Computed values

[HSE] NaScCdF6 [P3]: calculated electronic band gap = 7.4 eV
[HSE06+D3] AlSeI [C2/m]: calculated electronic band gap = 2.8 eV
[HSE] Sr2InO3F [P4/nmm]: calculated electronic band gap = 3.6 eV
[LDA] LuVO4 [P2/c]: calculated electronic band gap = 1.7 eV [observed: LuVO4 (I41/amd): optical gap = 3.76 eV (at an unstated temperature, by optical absorption, on a single crystal)]
[HSE] vanadium(IV) oxide [P1]: calculated electronic band gap = 1.8 eV [observed: VO2 (phase not stated): optical gap = 0.6 eV (threshold of d-d transitions, semiconducting phase, optical absorption)]
[HSEsol] IrSbAs [P21/c]: calculated electronic band gap = 1.3 eV [observed: IrSbAs (phase not stated): band gap = 0.4 eV (ceramic, approximate thermal gap, sintered sample, data up to 800 K, resistivity versus temperature)]
[HSE] Cs2VW3O12 [R-3m]: calculated electronic band gap = 2.2 eV
[r2SCAN+rVV10] Rb3TaPo2S2 [Fmm2]: calculated electronic band gap = 1.8 eV
[HSEsol] Zn8Ga4NbSb3N16 [P1]: calculated electronic band gap = 2.5 eV
[MGGAC] Sc4Zr2Al2SiC [I4/mmm], uniaxial strain ∥ [100]: -3.6%, transverse dimensions constant: calculated electronic band gap = 0.0 eV
[HSE06+D3(BJ)] C6FI2N3O6 [C2], at the lattice parameters of C6HI2N3O6: calculated electronic band gap = 2.7 eV
[r²SCAN] B2 HfPt [Pm-3m]: calculated electronic band gap = 0.0 eV